Within DFT (r2SCAN), Sc2CuZn3 (space group Pmm2) is found to have a formation energy of -0.36 eV per atom. RhOF (space group Pmmn) (T/K = 600) was studied in r2SCAN+rVV10, where its median free path (heat carriers) equals 36 nm, its median speed (heat carriers) equals 3.6 km/s and its median lifetime (heat carriers) equals 8.2 ps. Zr$_5$GaSn$_2$ (space group I4/mcm) was studied in DFT (r2SCAN), where its bulk modulus equals 114 GPa. A (100)-oriented surface of MoCoP (space group Pnma) (outermost layer Mo, subsurface Co) was studied in DFT (r2SCAN), where its tensile surface stress averaged over directions equals 1.0 N/m. Al$_2$WO$_6$ (space group P-31m) was studied in HSE06+BSE, where its binding energy of the lowest direct exciton equals 1.004 eV, its energy of the lowest bright exciton equals 3.472 eV and its refractive index at 589 nm with excitons equals 2.327. Within r2SCAN with HSE06 band edges, a silicon substitutional on arsenic in NASICON-type NaHf$_2$(AsO$_4$)$_3$ (growth conditions giving the lowest defect formation energy) (remark: further charges may be stable) is found to have a formation energy with Fermi level in mid gap of 0.30 eV. Within r2SCAN+rVV10, BiTaF$_8$ (space group P2$_1$/m) is found to have a hole density of states mass of 8.0 m_e, an effective density of valence states at 300 K of 5.6e+20 per cm³ and a distance to the next valence band of 0.43 eV. Within hybrid DFT (HSE06), Na$_2$MgPo$_2$ (space group Ibam) is found to have a calculated band gap of 1.79 eV. Within DFT (r2SCAN), K$_4$CePa$_3$O$_{12}$ (space group Im-3m) is found to have an interband ε2 (3 eV) of 0.94 and an interband ε2 (5 eV) of 3.4. potassium sulfite (space group P-3m1) was studied in DFT (r2SCAN), where its electron mass (in the ab plane) equals 2.4 m_e and its electron mass (along c) equals 2.2 m_e. Within r2SCAN+U, CsNpVCl$_6$ (space group P312) is found to have a formation energy of -2.11 eV per atom. nickel orthoborate kotoite was studied in DFT (r2SCAN), where its lattice constant a equals 4.449 Å, its lattice constant b equals 5.398 Å and its lattice constant c equals 8.276 Å. Measurements on Ni3(BO3)2 (Pnnm) find a = 4.459, b = 5.396, c = 8.297 Å (diffraction, on the paper's own axes). Within DFT (r2SCAN), Y5MgGa4 (space group P4/mmm) is found to have a permittivity at 633 nm (ε1) of -3.7 and a permittivity at 633 nm (ε2) of 28. Within DFT (r2SCAN), MnHfN$_2$ (space group I4$_1$/amd) is found to have a resistivity times mean free path along worst axis of 44.3 ×10⁻¹⁶ Ω m² and a spin polarisation of current of -22 %. ZrRuCu$_2$ (space group P4/mmm) was studied in DFT (PBEsol), where its volume equals 14.1 Å³ per atom. Within DFT (r2SCAN), potassium metaantimonate (space group Fd-3m) is found to have an elastic constant (C11) of 217 GPa, an elastic constant (C12) of 89.1 GPa and an elastic constant (C44) of 98.6 GPa. Within r2SCAN+U, Sr$_3$NiO$_4$ (space group C2/m) is found to have a magnetic moment of 0.00 μB per atom. Mg2CdTeSe2 (space group Cc) was studied in TM, where its electron effective mass equals 0.18 electron masses. Ag$_2$ScAlO$_4$ (space group P2/m) (superlattice, 1/1 stacking) was studied in DFT (PBEsol), where its static dielectric constant equals 12.4. Within r2SCAN+rVV10 shifted to the HSE06 gap, LaIBrF (space group R3m) is found to have a refractive index at long wavelengths of 1.99, an electronic permittivity of 3.96, a refractive index at 589 nm of 2.05, a birefringence at long wavelengths of 0.023, a birefringence at 589 nm of 0.025 and a Abbe number of 23. Interstitial Ga in SrGa2O4 (space group P21/c) was studied in r2SCAN with HSE06 band edges (remark: further charges may be stable), where its emission width at 300 K (hole capture at charge +1) equals 0.71 eV. Within hybrid DFT (HSE06), CaPb$_2$Te$_2$Se (space group Immm) is found to have a calculated band gap of 1.59 eV. cubic Laves phase ThOs$_2$ was studied in DFT (r2SCAN), where its absorption of a small sphere in water (400 to 700 nm) equals 12 μm²/μm³ and its absorption of a small sphere in water (700 to 1350 nm) equals 2.6 μm²/μm³. P-type carriers in YPdAs (space group Pnma) was studied in r2SCAN + spin-orbit coupling (remark: The undoped crystal's own electrons and holes change the coefficient by 10 μV/K or more up to 10¹⁹ per cm³ at 300 K, up to 10²⁰ at 600 K and up to 10²⁰ at 900 K, and the second set's often at heavier doping and lower temperature too. Those values, of which some even have their sign reversed, hang on the gap, and on giving electrons and holes the same relaxation time. r2SCAN can close a real gap. HSE06 gives these bands a gap of 0.02 eV), where its highest power factor over relaxation time (with a coefficient of at least 100 microvolt per K, 300 K) equals 4.6 ×10¹⁰ W/(m K² s). Mg$_6$Al$_2$N (space group Fm-3m) was studied in hybrid DFT (HSE06), where its lowest optical phonon at the zone centre (negative if imaginary) equals 114.1 cm⁻¹. A mercury antisite on the sulfur site in MgHg$_2$S$_3$ (space group Imm2) (Wyckoff position 4d (0, 0.16, 0.25), growth conditions most favorable for the defect) was studied in r2SCAN+rVV10 with HSE06 band edges (remark: From another starting structure this defect rearranged the whole cell, so a lower form exists, its energies are upper limits, and its levels may be wrong), where its formation energy with Fermi level in mid gap equals 0.84 eV. Within hybrid DFT (HSE06), BaPd$_2$ (space group P6/mmm) is found to have a bulk modulus of 53 GPa. Within r2SCAN+rVV10, SrUP$_2$S$_8$ (space group P4$_2$/mbc) is found to have a magnetisation of 0.080 T. WMnCa$_2$O$_6$ (space group R3) (absolute temperature 600 K) was studied in r2SCAN+U, where its median free path (heat carriers) equals 12 nm, its median speed (heat carriers) equals 3.0 km/s and its median lifetime (heat carriers) equals 3.8 ps. Na$_3$Cr$_2$NpSe$_6$ (space group C2/m) was studied in DFT (r2SCAN), where its volume equals 22.8 Å³ per atom. Within HSE06+D3(BJ), Sc$_4$Se$_3$SCl$_4$ (space group Fmm2) (-2% biaxial strain parallel to (001)) is found to have a volume of 22.6 Å³ per atom. GaAs (space group P42/mnm) (+3.6% biaxial strain in the (001) plane, other dimensions held) was studied in DFT (PBEsol), where its lowest optical phonon at the zone centre (negative if imaginary) equals 37.79 cm⁻¹.